With r²SCAN + spin-orbit coupling, we obtain for ScCo2Ga (space group P4/mmm) a m_orb(Co) for M ∥ c of 0.046 μB and a mL(Co) with spins along the a direction of 0.058 μB. Calculations on an I41md NbAs(103)/P63/mmc WS2(0001) stack with r²SCAN+rVV10 (remark: this method failed a lab check: work of separation) yield an interfacial work of separation of 0.34 J m-2. Calculations on Ca5Ag2Si2 (space group Cmce) with r2SCAN yield a plasma energy of 1.85 eV, a root mean square (RMS) electron velocity on the Fermi surface of 2.50 ×10⁵ m/s, a λ × ρ0 of 39.8 ×10⁻¹⁶ Ω m², a lowest free-carrier plasma energy of 1.75 eV, a Drude plasma energy (maximum over directions) of 1.91 eV and a resistivity × MFP along the best axis of 37.2 ×10⁻¹⁶ Ω m². Calculations on Si on the Se site in Ca2SiSe4 (space group Pnma) (8d site (0.17, 0.54, 0.26)) with HSE06 (remark: further charges may be stable) yield an ε(-1/0) − Ev of 2.42 eV, an Ec − ε(-1/0) of 1.04 eV, an ε(-2/-1) − Ev of 3.16 eV and an Ec − ε(-2/-1) of 0.29 eV. Calculations on MoPt2Au (space group P4/mmm) with HSE12s yield a lowest Γ-point phonon frequency excluding acoustic modes (imaginary reported as negative) of 67.68 cm^-1. With HSE06, of the electrons alone, at long wavelengths, we obtain for Na2Sr2(SO4)3 (space group I213) a birefringence of 0.000 and an optical refractive index of 1.509. With r²SCAN+rVV10, we obtain for orthorhombic Pb2MgWO6 an atomic volume of 13 Å³ per atom. When it is measured, the volume is 12.90 Å³/atom (diffraction). With r²SCAN+rVV10 shifted to the HSE06 gap, we obtain for monoclinic Pb3(PO4)2 a long-wavelength refractive index of 2.02, an optical dielectric constant of 4.09, a refractive index at a wavelength of 589 nm of 2.07, a long-wavelength refractive-index anisotropy of 0.031, a birefringence Δn at 589 nm of 0.036 and an Abbe no. of 33. In experiments on it, the refractive index is 1.97. Calculations on a SrCaZn2F8(112) slab (space group I-4) (F termination above F and F, from the bulk band edges) with HSE06 yield a CBM depth below vacuum of 2.6 eV. With r²SCAN+rVV10 with HSE06 band edges, we obtain for R-3m BaSiF6(11-20) on P-3m1 CaZn2P2(0001) a valence band step from CaZn2P2 to BaSiF6 of -6.06 eV and a conduction band step from CaZn2P2 to BaSiF6 of 2.76 eV. Calculations on Cu5Co2PtNi6 (space group Cm) with PBEsol yield a net spin moment of 0.5 μB/atom. With r²SCAN+U, we obtain for Mn3Cr2O8 (space group C2/m) a Mn 3d orbital occupancy per atom of 4.9, an occupied Mn 3d band center relative to the valence band maximum of -4.15 eV, a Cr 3d orbital occupancy per atom of 4.1, an occupied Cr 3d band center relative to the valence band maximum of -2.48 eV, an O 2p orbital occupancy per atom of 5.0 and an occupied O 2p band center relative to the valence band maximum of -3.84 eV.